With r²SCAN+rVV10, we obtain for Te (Pnnm) a ρλ figure of merit along the worst transport axis of 139 ×10⁻¹⁶ Ω m².
With DFT-r2SCAN, we obtain for Nb$_4$C$_2$BiAs (P$\bar{6}$m2) an occupation n_4d per Nb atom of 4.1, a barycentre of the filled part of the Nb 4d band referenced to the Fermi energy of -3.45 eV, an occupation n_2p per C atom of 3.2, a barycentre of the filled part of the C 2p band referenced to the Fermi energy of -4.62 eV, an occupation n_6s per Bi atom of 1.7 and a barycentre of the filled part of the Bi 6s band referenced to the Fermi energy of -11.85 eV.
With DFT-r2SCAN, we obtain for TmZnAl (P6$_3$/mmc) an imaginary part of the interband dielectric function at 0.5 eV of 31, an imaginary part of the interband dielectric function at 0.75 eV of 14, an imaginary part of the interband dielectric function at 1 eV of 13, an imaginary part of the interband dielectric function at 1.25 eV of 27, an imaginary part of the interband dielectric function at 1.5 eV of 24 and an imaginary part of the interband dielectric function at 2 eV of 11.
With DD-RSH-CAM, we obtain for Cl on S's site in Sr2P2S6 (P21/c) (site 4e at 0.36 0.5 0.26) a transition level ε(1+/1−) measured from the VBM of 2.60 eV and a transition level ε(1+/1−) measured down from the CBM of 2.50 eV.
Calculations on PbGeSi$_6$ (Cm) with DFT-PBEsol yield a lowest optical-branch frequency at the BZ center (negative for an imaginary mode) of 41.11 1/cm.
Calculations on a (100)-oriented surface of Heusler Ni$_2$TaGa (terminated by half a plane of Ni, with TaGa beneath) with DFT-r2SCAN yield a half the trace of the surface stress tensor (tensile positive) of 3.2 N/m.
Calculations on Mo$_3$Rh$_2$Co (P$\bar{6}$m2) (at 4 GPa) with DFT-r2SCAN (remark: without LO-TO splitting) yield a highest Γ-point phonon frequency of 233 1/cm.
With DFT-r2SCAN, we obtain for cubic sodium molybdate a mass density of 3.67 g/cm^3, a formation energy with respect to competing phases of -103 meV/atom and an atomisation energy per atom of 4.97 eV per atom. When it is measured, the density is 3.6 g/cm³ (cubic, H1_1 type).
With DFT (LDA), we obtain for Ag$_2$PdF$_4$ (P2$_1$/c) (remark: doubtful: it includes the strain energy of another functional's geometry) a heat of formation of -1.2 eV per atom.
With r²SCAN + spin-orbit coupling, we obtain for holes in In$_3$AsSe$_3$ (Cm) (remark: The undoped crystal's own electrons and holes change the coefficient by 10 μV/K or more up to 10¹⁸ per cm³ at 600 K and up to 10¹⁹ at 900 K, and the second set's often at heavier doping and lower temperature too. Those values, of which some even have their sign reversed, hang on the gap, and on giving electrons and holes the same relaxation time. r2SCAN usually makes a gap too narrow. HSE06 gives these bands a gap of 0.91 eV) a maximum power factor divided by relaxation time at 300 K of 14 ×10¹⁰ W/(m K² s), a maximum power factor divided by relaxation time at 600 K of 22 ×10¹⁰ W/(m K² s) and a maximum power factor divided by relaxation time at 900 K of 26 ×10¹⁰ W/(m K² s).
With DFT-r2SCAN, we obtain for Nd3TaO7 (C2221) (at 300 K) a frequency below which phonons contribute 50% of κ$_L$ of 51 1/cm and a frequency below which phonons contribute 90% of κ$_L$ of 166 1/cm.
With r²SCAN+rVV10, we obtain for amorphous Si$_{0.63}$Ge$_{0.27}$Na$_{0.1}$O$_{1.85}$ (remark: a learned potential made the glass) a harmonic lattice specific heat C$_V$ at 500 K of 0.833 kJ/(kg K) and a harmonic lattice specific heat C$_V$ at 600 K of 0.881 kJ/(kg K).
With r²SCAN+U, we obtain for CeTaV$_2$O$_6$ (R3) a site-projected magnetic moment of Ce of 0.94 Bohr magnetons.
Calculations on Hf$_3$GeC$_2$ (P6$_3$/mmc) with DFT-r2SCAN yield a ⟨q$_{Bader}$⟩(Hf) of 1.84 e, a ⟨q$_{Bader}$⟩(Ge) of -1.18 e and a ⟨q$_{Bader}$⟩(C) of -2.17 e.
Calculations on LaCuO$_2$ (P6$_3$/mmc) with SevenNet-0 (machine-learned potential) yield a V/N of 18 Å^3/atom. Experiment gives LaCuO2 (R-3m) a volume of 18.10 Å³/atom (diffraction).
With r²SCAN+U shifted to the HSE06 gap, we obtain for Mn$_3$Cr$_2$Si$_3$O$_{12}$ garnet an optical absorption edge at 10 μm⁻¹ (direct transitions only) of 5.78 eV, a direct-transition absorption coefficient α(589 nm) of 0.00 per μm and a η$_{max}$ of an ideal 0.5 μm thick solar cell (direct transitions only) of 0.0 %.
With DFT-r2SCAN, we obtain for substitutional Hf on the Si site complexed with substitutional B on the Si site (HfSi–BSi) in alpha-quartz silicon dioxide (P3$_2$21) a transition level ε(0/1−) measured from the VBM of 1.32 eV.
Calculations on BeVF$_4$ (Cmcm) with r²SCAN+U yield a T$_N$ of 10 K, a MFA critical temperature T$_c$ of 47 K, a Weiss temperature of -48 K, a magnon bandwidth W of 8.2 meV, a spin-wave velocity along the fastest direction of 4.0 km s⁻¹ and a minimum spin-wave velocity of 0.30 km s⁻¹.
Calculations on negative charge carriers (e⁻) in Ba$_2$HfSe$_4$ (I4/mmm) with HSE06 + spin-orbit coupling yield a maximum power factor divided by relaxation time at 300 K of 7.0 ×10¹⁰ W/(m K² s), a maximum power factor divided by relaxation time at 600 K of 13 ×10¹⁰ W/(m K² s) and a maximum power factor divided by relaxation time at 900 K of 19 ×10¹⁰ W/(m K² s).
With DFT-HSE06, we obtain for C$_9$H$_7$FO$_4$ (P$\bar{1}$) a calculated band gap E$_g$ of 4.1 eV.
With DFT-r2SCAN, we obtain for Zr$_4$InGeN$_2$ (P$\bar{6}$m2) a mean Bader atomic volume of zirconium of 14.3 Å3, a mean Bader atomic volume of indium of 27.5 Å3, a mean Bader atomic volume of germanium of 23.5 Å3 and a mean Bader atomic volume of nitrogen of 12.6 Å3.
Calculations on MgTiW(PO$_4$)$_3$ (Cc) with r²SCAN+U yield an occupation n_2p per O atom of 5.1 and an oxygen 2p band centre (filled states only, valence band top at zero) of -5.64 eV.
Calculations on ordered Hf$_{0.75}$Ti$_{0.25}$Se$_2$ (R$\bar{3}$m) with r²SCAN+rVV10 yield an E$_{hull}$ of 21 meV/atom, an atomisation energy per atom of 5.35 eV per atom, a mass density of 6.69 g/cm^3 and a formation enthalpy with spin-orbit coupling of -1.463 eV per atom.
Calculations on Ag$_2$Mg$_2$TeO$_6$ (C2/m) (at 300 K) with DFT-r2SCAN yield a median phonon mean free path for heat conduction of 60 nm, a median group velocity v$_g$ of the heat carriers of 3.6 km s⁻¹ and a median τ$_{ph}$ (heat carriers) of 21 ps.